First-principles data

Within PBEsol, Co4 Mo1 Si6 W1 (space group #139) is found to have a volume per atom of 12 Å3/atom. Within r2SCAN, Pd4Zn3 (space group R-3) is found to have a volume per atom of 14 Å3/atom. Within HSE06+D3, Al1 As1 Se1 Si1 (space group #156) is found to have a volume per atom of 24 Å3/atom. Within AM05, Au1 Cu1 In2 O4 (space group #187) (pressure: 4 GPa) is found to have a volume per atom of 14 Å3/atom. Within r2SCAN, Al1 Pd6 Sn1 (space group #123) is found to have a volume per atom of 15 Å3/atom. Measurements on WIr3 (P63/mmc) find a volume of 14.35 Å³/atom (diffraction). D019 WIr3 (space group #194) was studied in PBEsol, where its volume per atom equals 14 Å3/atom. Experiment gives C6H15N3O7 (P21) at ambient pressure a volume of 8.83 Å³/atom (293 K, diffraction). Within HSE06+D3(BJ), C6H15N3O7 (space group P21) (at 1.5 GPa) is found to have a volume per atom of 8 Å3/atom. Experimentally, As2 Te3 (C2/m) has a volume of 28.45 Å³/atom (diffraction). Within r²SCAN+D3(BJ), As2 Te3 (space group #62) is found to have a volume per atom of 31 Å3/atom. Within r2SCAN, Ag1 Cs4 Cu3 Po4 (space group #121) is found to have a volume per atom of 36 Å3/atom. Mo1 Nb5 (space group #65) (pressure: 16 GPa) was studied in r2SCAN, where its volume per atom equals 16 Å3/atom. Within HISS+SOC, Ca1 Ge1 P1 Ru2 (space group #107) is found to have a volume per atom of 17 Å3/atom. Mg3 S1 Se2 (space group #156) was studied in WC, where its volume per atom equals 25 Å3/atom. Mn1 O1 Pm1 Se2 (space group #129) was studied in r2SCAN, where its volume per atom equals 20 Å3/atom. Within r²SCAN+rVV10, Ba1 Ge1 Ni1 Sn2 (space group #107) is found to have a volume per atom of 23 Å3/atom. TlAcTa2O7 (space group P4/mmm) was studied in r2SCAN, where its volume per atom equals 16 Å3/atom. Co1 Cu2 Ni3 Sn2 (space group #69) (pressure: 1.5 GPa) was studied in HISS, where its volume per atom equals 13 Å3/atom.